Values from experiment

SbPt (P63/mmc, Z = 2, diffraction) by measurement -> cell volume V 80.81 Å³
LuSF (P4/nmm, 6 atoms per cell, 293 K, powder X-ray diffraction) by measurement -> cell volume V 92.88 Å³